First-principles data

Pd4Ga3Ge (space group R3); r²SCAN; bulk modulus 141 GPa
lanthanum chromium oxide (space group #62); r2SCAN+U; bulk modulus 185 GPa; vs expt.: bulk modulus 188 GPa (high-pressure neutron powder diffraction at room temperature)